DFT results

Crystal & Space group & System & Theory & Remark & Heat of formation [eV/atom] & experimental value \\
\hline
Rb2NaNpS4 & P2/m & - & r2SCAN+rVV10 & - & -1.52 & - \\
AgInSn & F-43m, no. 216 & - & r2SCAN-L & - & 0.04 & - \\
Mn₂FePt₉ & P4/mmm, no. 123 & - & r2SCAN & - & -0.45 & - \\
sphalerite-type cadmium selenide & - & - & HSE06+D3 & - & -0.69 & CdSe (P63mc): formation enthalpy -144.8 kJ/mol \\
TiNb₂Se₄S₂ & R3m, no. 160 & - & r2SCAN+rVV10 & - & -1.11 & - \\
YFe2S3 & P-3m1 & - & PET-OMat-S (machine-learned potential) & not the ground state & -0.76 & - \\
CdHg₂Te₃ & P3m1, no. 156 & - & TM & - & -0.15 & - \\
Hf₂NbWC₄ & C2/m, no. 12 & - & PBEsol & - & -0.68 & - \\
Sc5Si3 & P63/mcm & - & r2SCAN & - & -0.81 & formation enthalpy -719.1 kJ/mol (solute-solvent drop calorimetry at 1473 K) \\
Mg₂Cd₂CoCu₃ & P4/mmm, no. 123 & superlattice, 2/2 stacking & r2SCAN & doubtful & 0.06 & - \\
Na₄AuBr₂Cl & P2/m, no. 10 & - & LDA & - & -1.36 & - \\
KMgBO₃ & P2₁3, no. 198 & - & r2SCAN & - & -2.63 & - \\
K2ZnSiS4 & Fddd & - & HSE06 & - & -1.11 & - \\
KSb & P2₁/c, no. 14 & - & vdW-DF-cx & - & -0.45 & formation enthalpy -82.42 kJ/mol (298.15 K, National Bureau of Standards selected value) \\
Ni₂PdO₄ & Cmmm, no. 65 & - & r2SCAN+U & - & -0.95 & - \\
La3Fe4Si4 & I-43m & - & r2SCAN & - & -0.43 & - \\
FeCrO₂F₂ & Pmm2, no. 25 & - & r2SCAN+U+rVV10 & - & -2.34 & - \\
dititanium nitride (Ti₂N) & P-31m, no. 162 & - & r2SCAN & - & -1.40 & Ti2N (P42/mnm): formation enthalpy -397.4 kJ/mol (handbook value quoted as experimental) \\
Ca₂Mg & P4/mmm, no. 123 & - & r2SCAN & - & -0.05 & - \\
Rb₂LiOCl & P4/mmm, no. 123 & - & LDA & - & -1.74 & - \\
Na3Li2AlSi2O8 & Cmce & - & r2SCAN & - & -2.69 & - \\
Pt3P4 & Pbca & - & r2SCAN+rVV10 & - & -0.43 & - \\
SrTa2O6 & P-31m & - & r2SCAN+D3(BJ) & doubtful: it includes the strain energy of another functional's geometry & -3.27 & - \\
Pt2Co3In3 & P-62m & - & PET-OMat-S (machine-learned potential) & - & -0.01 & - \\